Computed values

DFT-LDA run on potassium tetrabromopalladate(II) (P4/mmm), [001] axis strained uniaxially by +2% finished: volume = 30.6 Å³/atom; vs measured: unstrained K2PdBr4 (P4/mmm): volume = 33.79 Å³/atom (diffraction)